Calculated properties

1. Pt₇Ga [Fm3̄m]: r2SCAN+SOC (remark: doubtful) density of states within about 0.2 eV of the Fermi level 1.052 states/eV per atom
2. příbramite (copper antimony diselenide) [Pnma]: r2SCAN+rVV10 energy above hull 0.0 meV/atom, cohesive energy 3.33 eV/atom, density 6.06 g/cm³, formation energy with spin-orbit coupling -0.241 eV/atom; vs experiment: formation enthalpy = -98.4 kJ/mol (at 298 K, by electromotive force measurements)
3. Ni4PdN [C2/c]: r2SCAN interband ε2 (3 eV) 12, interband ε2 (5 eV) 5.9
4. Rb₃K₃Te₂SSe₃ [R3]: LDA mean electron mass 0.27 m_e